intermetallic Mg2TiAl5 in I4/mmm by r2SCAN -> σ_abs/V for a small spherical nanoparticle in water at λ = 400–700 nm 8.6 μm²/μm³, σ_abs/V for a small spherical nanoparticle in water at λ = 700–1350 nm 3.1 μm²/μm³
Ag3Ga5 in Imm2 by r2SCAN -> CIE 1976 lightness 92, CIELAB a* (+ red, − green) 0.00, b* (CIELAB color) 2, C*ab 2
Pb5Zr3Ti2O15 (lead zirconium titanium oxide) in R3m by r2SCAN -> in-plane (ab) hole effective mass 0.76 m0, effective hole mass along the crystallographic c axis 1.1 m0
2H-MoS2, Ti(Mo)–V(Mo) pair by r2SCAN -> complex binding energy (energy cost of separating the pair) for (Ti(Mo)-V(Mo))^- formed from Ti(Mo)^- + V(Mo)^0 0.77 eV, complex binding energy (energy cost of separating the pair) for (Ti(Mo)-V(Mo))^2- formed from Ti(Mo)^- + V(Mo)^- 0.46 eV
MoP in P-6m2, +1.2% shear strain between [11-20] and [0001] by HSE06 (remark: without LO-TO splitting) -> highest-frequency Γ mode without LO–TO splitting 432 cm-1; vs experimental value: unstrained MoP (P-6m2): highest zone-centre phonon 409 cm⁻¹ (single crystal, Raman at room temperature)
PtPd4InGe in P4/mmm, Ag substituting for Pt, 1 in 4 by HSE12 -> electronic density of states near the Fermi level (within about 0.4 eV) 0.187 states/eV per atom
Sn2BiAsSe2S3 in Cm by PBEsol -> enthalpy of formation -0.30 eV per atom
C15H15Hf in P6_3/m by r2SCAN+rVV10 -> K0 15 GPa